DFT results

1. Hf2S in P6_3/mmc, compare: mixture: LDA volume V calculated within the local density approximation (LDA) 18.39 Å3/atom, LDA formation energy -1.142 eV per atom
2. CaBe2Ge2-type YIr2Si2, compare: structure: LDA volume V calculated within the local density approximation (LDA) 16.05 Å3/atom, LDA formation energy -1.113 eV per atom; vs experimental value: volume 16.12 Å³/atom (293 K, diffraction)
3. Co3B in Pnma, compare: mixture: LDA volume V calculated within the local density approximation (LDA) 8.73 Å3/atom, LDA formation energy -0.240 eV per atom, largest magnetic moment on any atom from DFT-LDA 1.06 μ_B; vs experimental value: volume 9.54 Å³/atom (diffraction)
4. La2Be2TiO7 in P-42_1m, compare: mixture: LDA volume V calculated within the local density approximation (LDA) 11.88 Å3/atom, LDA formation energy -3.470 eV per atom